Computed values

Compound & Space group & Case & Method & Remark & Result & measured \\
\hline
Sc₃₁TaAg₃₂ & Im-3m & - & DFT-PBEsol & the magnetic order is undecided & magnetization M 0.00 Bohr magnetons per atom & - \\
Co₂O(PO₄) & I4₁/amd & - & r2SCAN+U & - & maximum local moment m_max 2.59 μ_B; volume magnetization μ_0M 0.00 T; absolute value of the spin polarization at E_F 0.00 %; energy gain of the FM state over the most stable alternative spin configuration -25.1 meV per magnetic atom & - \\
Nb4VIr5 & P4/mmm & 193Ir Mössbauer spectrum & DFT-r2SCAN & - & average isomer shift relative to Ir metal 1.13 mm/s & - \\
Ba₂CaAl₂As₄ & C2/m & - & r2SCAN+rVV10 & - & C44 22.1 GPa; C55 26.8 GPa; C66 31.8 GPa; C15 1.0 GPa; C25 -0.3 GPa; C35 6.9 GPa & - \\
zinc-blende GaSb & F-43m & Zn on Ga's site next to a vacancy of Ga & DFT-HSE06 & the host may rearrange around Zn_Ga–v_Ga(0) & metastable ε(1-/0) − E_v 0.25 eV; metastable E_c − ε(1-/0) 0.51 eV & - \\
BaAs2F8 & C2/m & holes & HSE06 with spin–orbit coupling & - & S (300 K, doping 1e+18 cm⁻³) 704 μV/K; S (300 K, doping 1e+19 cm⁻³) 506 μV/K; S (300 K, doping 1e+20 cm⁻³) 310 μV/K; S (300 K, doping 1e+21 cm⁻³) 130 μV/K & - \\
C₁₈H₄Cl₄As₄S₄ & P-1 & at 0.5 GPa & rVV10 & - & wavenumber of the lowest-lying optical phonon at the Brillouin zone centre (negative if imaginary) 35.16 cm⁻¹ & - \\
L12 TaCo₃ & Pm-3m & -0.75% biaxial strain in the (001) plane & SCAN & - & volume 11.4 Å³/atom & unstrained TaCo3 (Pm-3m): volume = 12.36 Å³/atom (diffraction) \\
MgB₇ & Imma & - & r2SCAN shifted to the HSE06 gap & - & long-wavelength refractive index 2.91; high-frequency dielectric constant 8.50; index of refraction at 589 nm 3.12; long-wavelength Δn 0.094; 589 nm birefringence 0.144; threshold energy for direct absorption of 1 per micrometer 2.76 eV & - \\
Co₂IrGa & F-43m & - & DFT-r2SCAN & - & nearest-neighbour Co–Co distance 2.54 Å; closest Co–Ga contact distance 2.54 Å; closest Co–Ir contact distance 2.54 Å & - \\
monoclinic InSe & - & conduction electrons & HSE06 with spin–orbit coupling & - & maximum PF/τ at 300 K with a Seebeck coefficient of at least 100 μV/K in magnitude 8.0 ×10¹⁰ W/(m K² s); maximum PF/τ at 600 K with a Seebeck coefficient of at least 100 μV/K in magnitude 57 ×10¹⁰ W/(m K² s) & - \\
OsSn2 & I4/mcm & +3% uniaxial strain along [100], other dimensions held & OFR2 & - & theoretical energy band gap 0.00 eV & - \\